With r²SCAN, we obtain for monoclinic Y2Pt6Si in No. 12 an absorption cross section per unit volume of a small sphere in water from 400 to 700 nm of 14 μm²/μm³ and an absorption cross section per unit volume of a small sphere in water from 700 to 1350 nm of 4.4 μm²/μm³.

With HSEsol, we obtain for monoclinic Mg2Cd3ZnS6 in No. 10 a calculated lowest direct bandgap of 1.858 eV.

Calculations on tetragonal MoPt2Au in No. 123 with r²SCAN yield a L* value of 83, an a* (CIELAB colour) of -3, a b* value of -1 and a colour coordinate C* (CIELAB) of 3.

Calculations on triclinic C11H12N2OS in No. 2 with r2SCAN+rVV10 shifted to the HSE06 gap yield a RI at 589 nm (vibration direction 22° from b) of 1.57, a refractive index at 589 nm in a direction 36° from the a axis of 1.94 and a principal refractive index at 589 nm (axis inclined 11° to c) of 2.14.

With GGA-PBE, we obtain for orthorhombic Pb3(B3O7)(NO3) in No. 62 a formation enthalpy of -1.6 eV per atom.

Calculations on tetragonal PtNi2Si6 in No. 139 with MS2 yield an electronic density of states near the Fermi level (within about 0.2 eV) of 0.286 states/eV per atom.

With r2SCAN+U, we obtain for rhombohedral TbBiNi2O6 in No. 146 (remark: 4f levels left out) a calculated band gap of 1.3 eV.

Calculations on rhombohedral YSI in No. 166 with HSE06+D3(BJ) yield a calculated lowest direct bandgap of 3.715 eV.

Calculations on brannerite-type CdV2O6 in C2/m with r²SCAN yield a W_adh with Ag(001) (DFT, r²SCAN) of 0.51 J m⁻², an interface energy γ_int with the (001) face of silver from r²SCAN of 0.98 J m⁻² and a r2SCAN wetting ratio with Ag(001) of 0.26.

Calculations on Zr4CuAl in P4/mcc with r²SCAN yield a plasma frequency ωp of 2.84 eV, an rms electron group velocity at EF of 2.24 ×10⁵ m/s, a bulk resistivity × electron mean free path of 15.3 ×10⁻¹⁶ Ω m², a lowest free-carrier plasma energy of 2.41 eV, a largest principal value of ωp of 3.55 eV and a ρλ product along the best axis of 10.5 ×10⁻¹⁶ Ω m².

With r2SCAN+U, with HSE06's ε∞, we obtain for zircon-type TbCrO4 a highest zone-centre phonon wavenumber with the longitudinal-optical (LO) correction of 947 cm-1 and a birefringence Δn at zero frequency of 1.19.

With rigid-ion Morse (force field), we obtain for SiO2 in I41/amd (remark: doubtful: it relaxed to a cell whose proportions differ from the given one's by over 8%) a total energy with respect to the P41212 structure of 213.6 meV atom⁻¹.

With r²SCAN, we obtain for La4ZnIn in C2/m a ρλ figure of merit along the worst transport axis of 28.1 ×10⁻¹⁶ Ω m² and a transport spin polarization of 11 %.

Calculations on cubic K2PtH6 in No. 225 with r²SCAN yield a 11 component of the elastic stiffness tensor in Voigt notation of 30.8 GPa, a 12 component of the elastic stiffness tensor in Voigt notation of 12.0 GPa and a 44 component of the elastic stiffness tensor in Voigt notation of 10.4 GPa.

With r2SCAN+rVV10, we obtain for hexagonal K3Bi in No. 185 a linear pressure coefficient of Eg of 110 meV/GPa, a calculated band gap volume deformation potential of -1.32 eV, a calculated aV (lowest direct gap) of -1.71 eV and an incompressibility K of 12.0 GPa.

With HSE, we obtain for tetragonal AgSnSeF in No. 129 a calculated lowest direct bandgap of 2.018 eV.

Calculations on FeNbO4 in Pnc2 with r2SCAN+U yield a distance between the nearest niobium and oxygen atoms of 1.88 angstrom and a distance between the nearest iron and oxygen atoms of 2.00 angstrom.

Calculations on monoclinic GaLuO3 in No. 10 with GAM (remark: doubtful) yield a reciprocal of the direction-averaged inverse hole effective mass of 2.736 m_0.

With r²SCAN, we obtain for a (0001)-oriented hexagonal CaCuAs surface in No. 194 (half a layer of Ca termination above CuAs) (remark: The ionisation energy lies outside the usual range, so it may be wrong) an electron work function of 1.8 eV.

With HSE, we obtain for tetragonal ZrIn3 in No. 139 a lowest zone-center optical phonon frequency (negative if imaginary) of 78.15 cm-1.

With HSE, we obtain for the vacancy-P pair (V_Ge–P_Ge) in alpha-quartz GeO2 (remark: the host may rearrange around P_Ge–v_Ge(0); P_Ge–v_Ge can rearrange into a lower defect) a transition level ε(-1/0) measured from the VBM of 3.30 eV and a transition level ε(-1/0) measured down from the CBM of 2.17 eV.

Calculations on tetragonal V2Al in No. 140 with AM05 yield an electronic density of states near the Fermi level (within about 0.2 eV) of 1.137 states/eV per atom and a largest local magnetic moment (spin contribution) of 0.000 Bohr magnetons.

With r²SCAN, we obtain for LaNi4Ir in Cmmm a saturation magnetisation μ_0M_s of 0.22 T and a P(EF) of -23 %.

Calculations on trigonal CoNi7Cu4 in No. 164 with r²SCAN yield an average atomic basin volume of cobalt from Bader analysis of 10.4 Å³, an average atomic basin volume of nickel from Bader analysis of 10.8 Å³ and an average atomic basin volume of copper from Bader analysis of 10.8 Å³.

With HSE, we obtain for cubic Mo3Cd in No. 223 a formation enthalpy of 0.4 eV per atom.

With r²SCAN, we obtain for a (110)-oriented half-Heusler ScNiBi surface (treated as non-magnetic) an E_surf of 1.3 J m⁻².

With r2SCAN+rVV10, we obtain for monoclinic Ag2ZnPtS4 in No. 14 a mass density of 6.83 g/cm3 and a cohesive energy (E_coh) of 3.62 eV per atom.

With r2SCAN+U, we obtain for cotunnite-type MnF2 in No. 62 an average volume per atom of 11 Å3/atom. Measurements on MnF2 (P42/mnm) find a volume of 13.10 Å³/atom (diffraction).

With phonons alone in r2SCAN, at 300 K, we obtain for ScZrPd6 in P63/mmc a conduction-electron mean free path at 300 K calculated with r2SCAN plus any correction for spin-orbit interaction of 35.4 nm and a ρph(300 K) from r2SCAN with any SOC correction of 6.69 μΩ-cm.

Calculations on a (100)-oriented tetragonal FeCoGa surface in No. 107 (7.1 Å thick film) with GGA-PBEsol yield an electron work function of 4.3 eV.

With r2SCAN with HSE06 band edges, we obtain for a Ge self-interstitial in orthorhombic Cu2GeS3 in No. 44 (remark: further charges may be stable) a transition level ε(0/+2) measured from the VBM of 0.21 eV and a transition level ε(0/+2) measured down from the CBM of 0.44 eV.

With r2SCAN with spin–orbit coupling, we obtain for n-type carriers in rhombohedral ZrS2 in No. 166 (remark: The undoped crystal's own electrons and holes change the coefficient by 10 μV/K or more up to 10¹⁸ per cm³ at 900 K, and the second set's often at heavier doping and lower temperature too. Those values hang on the gap, and on giving electrons and holes the same relaxation time. r2SCAN usually makes a gap too narrow. HSE06 gives these bands a gap of 1.58 eV) a highest power factor normalised by the relaxation time at 300 K of 14 ×10¹⁰ W/(m K² s), a highest power factor normalised by the relaxation time at 600 K of 39 ×10¹⁰ W/(m K² s) and a highest power factor normalised by the relaxation time at 900 K of 72 ×10¹⁰ W/(m K² s).